Computed values

We ran DFT (PBEsol) on fluorite-type Ga2Au (-1.2% [001] uniaxial strain) and found that its lowest zone-centre optic mode frequency (negative when imaginary) is 140.8 cm^-1, its ρph(300 K) in the ab plane is 9.395 μΩ cm, its 300 K lattice-scattering resistivity along c is 9.845 μΩ cm, its λ is 0.515 and its electronic mean free path at room temperature is 11.50 nm. Measurements on unstrained Ga2Au (Fm-3m) find a resistivity of 12.9 μΩ cm (293 K, quoted from Jan and Pearson) and a resistivity of 13 μΩ cm (295 K, quoted from Jan et al.). Measurements on unstrained Ga2Au (fluorite, Fm-3m) find an electron–phonon coupling constant of 0.442 (single crystal, by McMillan's formula, from measured Tc, assuming mu* = 0.1).

We ran PET-OMat-S (machine-learned potential) on L12 Cu3Pt and found that its lowest zone-centre optic mode frequency (negative when imaginary) is 139.3 cm^-1.

We ran DFT (r2SCAN) on cubic AgW3 [Pm-3m] and found that its lowest zone-centre optic mode frequency (negative when imaginary) is 137.2 cm^-1, its λ is 0.458 and its electronic mean free path at room temperature is 7.279 nm.

We ran SevenNet-l3i5 (machine-learned potential) on orthorhombic Hf2ScKO6 [Amm2] and found that its lowest zone-centre optic mode frequency (negative when imaginary) is 26.54 cm^-1.

When hexagonal TiB2 (+2.4% [1-100] uniaxial strain) is calculated with DFT (PBEsol), the lowest zone-centre optic mode frequency (negative when imaginary) is 501.8 cm^-1, the λ is 0.104 and the electronic mean free path at room temperature is 42.28 nm.

We ran PET-OMAD-S (machine-learned potential) on Cu3Au-type Ir3Hf ((001) plane strained biaxially by +1.2%) and found that its lowest zone-centre optic mode frequency (negative when imaginary) is 124.3 cm^-1.

When AgMgPdSn [F-43m] (on the lattice of LiMgPdSn) is calculated with DFT (PBEsol), the lowest zone-centre optic mode frequency (negative when imaginary) is 101.6 cm^-1.

When hexagonal VTaC2 [P-6m2] is calculated with DFT (PBEsol), the lowest zone-centre optic mode frequency (negative when imaginary) is 259.8 cm^-1.